hexagonal Nb₃NiAl₃Ge₂ in P6̄2m, no. 189 by DFT (r2SCAN) → G 76.1 GPa, Young modulus 198 GPa, Poisson's coefficient ν 0.30, density 6.86 g/cc, bulk modulus B 169 GPa, universal anisotropy 0.35
monoclinic InGa₃TeSe₃ in Cm, no. 8 by PET-OMat-S+D3(BJ) (machine-learned potential) → incompressibility 28 GPa
rhombohedral MgSbF₆ in R3̄, no. 148 by DFT (r2SCAN) → Mg–F nearest-neighbor distance 1.99 angstrom, Sb–F nearest-neighbor distance 2.04 angstrom
cubic Cu₂Si in Fm3̄m, no. 225 by hybrid DFT (HSE06) → lowest zone-centre optic mode frequency (negative when imaginary) 154.8 cm-1
trigonal NaLiPbF₆ in P3̄1c, no. 163 by DFT (r2SCAN) → G 18.3 GPa, Young modulus 46.6 GPa, Poisson's coefficient ν 0.28, density 4.83 g/cc, bulk modulus B 32.8 GPa, universal anisotropy 0.57
NaCuSe in Cmme by MACE-MPA-0 (machine-learned potential) (remark: doubtful: it relaxed to a cell whose proportions differ from the given one's by over 8%) → volume per atom 25.4 A^3/atom; vs measured: NaCuSe (P4/nmm): volume 19.11 Å³/atom (diffraction)
orthorhombic Y₂Ir₂Ga in Immm, no. 71 by DFT (r2SCAN) → CIELAB lightness L* 71, CIELAB red-green coordinate a* 6, b* (CIELAB color) 0.00, CIELAB chroma 6
orthorhombic Sc₃Au₂Zn₂ in Cmmm, no. 65 by DFT (r2SCAN) → number of 3d electrons per scandium atom in filled states 2.0, EF-referenced center of mass of the occupied Sc 3d partial DOS -1.96 eV, number of 5d electrons per gold atom in filled states 9.6, EF-referenced center of mass of the occupied Au 5d partial DOS -5.04 eV, number of 3d electrons per zinc atom in filled states 9.9, EF-referenced center of mass of the occupied Zn 3d partial DOS -7.59 eV